With PBEsol, we obtain for Al2InAs2Sb [No. 119] an atomic volume of 26.7 Å³ per atom. With G0W0@r2SCAN, we obtain for VLa2LiO6 [No. 148] a calculated difference between the direct and fundamental G0W0 band gaps without excitonic effects of 0.19 eV. With PBE, we obtain for D019 GaFe3 a mass per unit volume of 8.11 g cm⁻³, an energy relative to competing phases of 14 meV/atom, a cohesive energy of 4.45 eV/atom and a N(E_F) of 0.56 per eV per atom. Calculations on Ge3TiO8 [No. 215] with PBE0 yield a calculated band gap of 2.96 eV. With HSE06, we obtain for UTaO5F [P-1] a calculated band gap of 3.95 eV. With HSE06, we obtain for MnK2S2 [No. 72] a maximum on-site magnetic moment of 4.24 μ_B, a magnetization of 0.00 T and an energy advantage of parallel spin alignment over the best alternative arrangement of -139 meV per magnetic atom. As measured, it has an ordered moment of 2.279 μB (orthorhombic MnK2S2 type, single crystal, for Mn, 4 K, single-crystal neutron diffraction). With PBE, we obtain for PuB4 [No. 127] a net magnetization of 0.00 μB/atom. Calculations on Hf4CuAl2 [Cmmm] with r2SCAN yield a formation enthalpy of -0.33 eV/atom. With PBEsol, we obtain for ThSbAs [No. 129] a ρ(300 K) of 14.7 μΩ·cm. Calculations on ordered InP0.2As0.8 [No. 8] with PBE yield a calculated HOMO-LUMO gap of 0.000 eV. Calculations on MoMn2B [Cmcm] with r2SCAN yield a bulk modulus B_0 of 179 GPa. With r2SCAN, we obtain for Ta3Sb [Pm-3n] a ρ(300 K) of 63.5 μΩ·cm. Calculations on LuHfO2N [P3m1] with HSE06 yield an atomic volume of 12.3 Å³ per atom. Calculations on BeBaAsH [No. 129] with r2SCAN yield a mass per unit volume of 4.77 g cm⁻³ and a cohesive energy of 3.49 eV/atom. With r2SCAN, we obtain for ZrH3 [No. 194] a mass per unit volume of 5.14 g cm⁻³, an energy relative to competing phases of 20 meV/atom, a cohesive energy of 3.63 eV/atom and a N(E_F) of 0.33 per eV per atom. With PBEsol, we obtain for ScTaO4 [I-4m2] an ε(0) of 30.5. Calculations on YGaAl2N4 [Pm] (on the lattice of InGaAl2N4) with HSEsol yield a calculated lowest direct bandgap of 4.239 eV. Calculations on AlLiSi [No. 216] (at 2.5 gigapascals) with PBEsol (remark: without LO-TO splitting) yield an ω_max(Γ) of 392 1/cm. With HSE06, we obtain for AcLiSbH [No. 156] a calculated direct band gap of 1.91 eV and a mass per unit volume of 7.08 g cm⁻³. Calculations on CaSiF6 [No. 225] with PET-MAD-S 1.6 (machine-learned potential) yield an atomic volume of 15.3 Å³ per atom. With a calculation of effective masses (r2SCAN on HSE06's structure, without spin-orbit coupling), we obtain for CuKO [No. 63] a r2SCAN-calculated average m_h* of 1.02 m_0, a conduction-band density of states effective mass of 2.79 m_0, a minimum directional electron effective mass of 0.91 m_0, a heaviest principal electron mass of 2.90 m_0, an energy separation to the next conduction band at the CBM of 1.09 eV and a hole DOS mass of 9.64 m_0. Calculations on Cs4Si5 [No. 79] with r2SCAN yield a mass per unit volume of 3.11 g cm⁻³, an energy relative to competing phases of 67 meV/atom and a cohesive energy of 2.98 eV/atom. Calculations on Ta3Ca2RbO10 [No. 123] with r2SCAN yield a mass per unit volume of 6.27 g cm⁻³ and a cohesive energy of 6.72 eV/atom. Calculations on the Au(100)/MgO/NiO/MgO heterostructure under 2% compressive strain with r2SCAN yield a work function of 3.46 eV, an E_ordering of 146 meV and a work of separation per unit area of 0.616 J m-2.